Simulation summary

Formula	Symmetry	System	lab value	Functional	Remark	Result
Ba3Rh2IrO9	R-3m	-	-	r²SCAN	-	DOS(E_F) 0.41 per eV per atom
orthorhombic CuMnS2	Pmma	-	-	r²SCAN	-	magnetization 0.67 T; spin polarization at the Fermi level 93 %
hexagonal InTe	P-6m2	at T = 300 K	-	r2SCAN+rVV10	-	frequency ω at which the normalized cumulative κ_L reaches 50% 31 cm^-1; frequency ω at which the normalized cumulative κ_L reaches 90% 57 cm^-1
monoclinic Br6CrKSc	C2/c	-	-	HSE06	-	theoretical lowest direct bandgap 2.96 eV
rhombohedral CNbTi	R3m	Va_Ti^0 (site 1 of 2), supercell of 24 atoms	-	r²SCAN	-	average DOS within approximately ±0.4 eV of the Fermi level 0.556 states/eV per atom
tetragonal AuCuZn	I4mm	-	-	r²SCAN	-	EFG V_zz (Cu) -1.15 ×10²¹ V/m²; η_Q(Cu) 0.00; modulus of the copper nuclear quadrupole coupling e²Qq/h 6.14 MHz; maximum copper nuclear quadrupole resonance (NQR) frequency 3.07 MHz; EFG V_zz (Zn) -0.51 ×10²¹ V/m²; η_Q(Zn) 0.00
rhombohedral Pu3Rb4Se8Th	R-3m	-	-	r2SCAN+rVV10	-	bare plasma frequency ω_pl 0.30 eV; r.m.s. Fermi speed 0.39 ×10⁵ m/s; product of resistivity and mean free path 261 ×10⁻¹⁶ Ω m²; lowest plasma frequency ω_p 0.10 eV; maximum plasma energy ħω_p 0.36 eV; resistivity × MFP along the best axis 184 ×10⁻¹⁶ Ω m²
Y2PdPt2	P4/mbm	-	-	r²SCAN	-	EFG V_zz (Y) 5.66 ×10²¹ V/m²; η_Q(Y) 0.88; EFG V_zz (Pd) 7.04 ×10²¹ V/m²; η_Q(Pd) 0.00; modulus of the palladium nuclear quadrupole coupling e²Qq/h 112 MHz; maximum palladium nuclear quadrupole resonance (NQR) frequency 33.7 MHz
zinc-blende CdS	-	-	band gap = 2.42 eV (sphalerite, 298 K)	DD-RSH-CAM with spin-orbit coupling	-	theoretical band gap E_g 2.7 eV
TaTeS	P21/m	-	-	r2SCAN+rVV10	-	elongation ratio of the Wulff shape 1.11; flatness of the Wulff construction 2.5; largest {hkl} Wulff area fraction 48 %; area-weighted mean surface energy from the Wulff construction 0.389 J m-2; E_form (5 nm NP) -0.709 eV atom⁻¹; sphericity of the equilibrium crystal shape 0.79
tetragonal Bi3InPt4Sr2	P-4m2	-	-	r2SCAN+rVV10	-	modulus of the indium nuclear quadrupole coupling e²Qq/h 74.1 MHz; maximum indium nuclear quadrupole resonance (NQR) frequency 12.4 MHz
rhombohedral H6Rb4Ru	R-3c	-	-	r²SCAN	-	EFG V_zz (Ru) -0.26 ×10²¹ V/m²; η_Q(Ru) 0.00; modulus of the ruthenium nuclear quadrupole coupling e²Qq/h 2.92 MHz; maximum ruthenium nuclear quadrupole resonance (NQR) frequency 0.876 MHz; EFG V_zz (H) 0.77 ×10²¹ V/m²; η_Q(H) 0.06
film of hexagonal BaAg5 (11-21) on monoclinic HfSe3 (10-1)	-	-	-	r2SCAN+rVV10 with HSE06 band edges	this method failed a lab check: a barrier's change between two metals on one substrate	n-type SBH 0.828 eV; p-type SBH -0.00138 eV
monoclinic F2O4Pb2Se	C2/c	negative charge carriers (e⁻)	-	r2SCAN with spin–orbit coupling	-	Seebeck coefficient α for a doping density of 1e+18/cm³ at 600 K -690 uV/K; Seebeck coefficient α for a doping density of 1e+19/cm³ at 600 K -493 uV/K; Seebeck coefficient α for a doping density of 1e+20/cm³ at 600 K -300 uV/K; Seebeck coefficient α for a doping density of 1e+21/cm³ at 600 K -133 uV/K
Ba4Bi2O	I4mm	at 300 K	-	r2SCAN+rVV10	-	median group velocity v_g of the heat carriers in the direction of maximum thermal conductivity 1.2 km s⁻¹; median lifetime of the phonons responsible for heat conduction along the easiest heat-flow direction 9.2 ps
hexagonal Hf2S (0001) on a hexagonal AgAlO2 (10-10) substrate	-	-	-	r2SCAN+rVV10	this method failed a lab check: work of separation	work of interfacial separation 3.81 J m-2
trigonal AlMg2Y3	P-3m1	constrained to the Mg2Y3In lattice	-	r2SCAN+SOC	-	average DOS within approximately ±0.2 eV of the Fermi level 0.873 states/eV per atom
P4/mmm TiAlN2(001) [rock salt (100)] on Pnma SrCaSi(001)	-	-	-	r2SCAN+rVV10	-	shortest nearest-neighbor distance across the interface 2.66 angstrom; interface dipole Δ -0.36 eV
GaSnIrS2	Cm	-	-	r²SCAN	-	elastic constant C46 -14.7 GPa
tetragonal CrFSb2	I4/mmm	121Sb Mössbauer spectrum	-	r²SCAN	-	Sb Mössbauer isomer shift with respect to InSb -2.24 mm/s; Sb quadrupole coupling constant 2.92 mm/s; EFG V_zz (Sb) -6.65 ×10²¹ V/m²; η_Q(Sb) 0.00
rhombohedral NiPt	R-3m	moments aligned ferromagnetically	NiPt (P4/mmm): formation enthalpy = -19 kJ/mol (298 K, calorimetry)	RPA@PBEsol	doubtful: it includes the strain energy of another functional's geometry	formation energy from the elements -0.1 eV atom⁻¹
Pd7O8	Pm-3	-	-	r²SCAN	-	Im ε_inter at ħω = 0.5 eV 6.5; Im ε_inter at ħω = 0.75 eV 15; Im ε_inter at ħω = 1 eV 7.2; Im ε_inter at ħω = 1.25 eV 9.9; Im ε_inter at ħω = 1.5 eV 13; Im ε_inter at ħω = 2 eV 18
monoclinic Au2HfPd6	C2/m	-	-	r²SCAN	-	R(450 nm) 53 %; R(550 nm) 58 %; R(633 nm) 60 %; R(650 nm) 61 %
tetragonal Ag2BaIn2	I4/mmm	-	-	r²SCAN	-	bare plasma frequency ω_pl 4.23 eV; r.m.s. Fermi speed 6.60 ×10⁵ m/s; product of resistivity and mean free path 20.8 ×10⁻¹⁶ Ω m²; lowest plasma frequency ω_p 4.06 eV; maximum plasma energy ħω_p 4.55 eV; resistivity × MFP along the best axis 20.8 ×10⁻¹⁶ Ω m²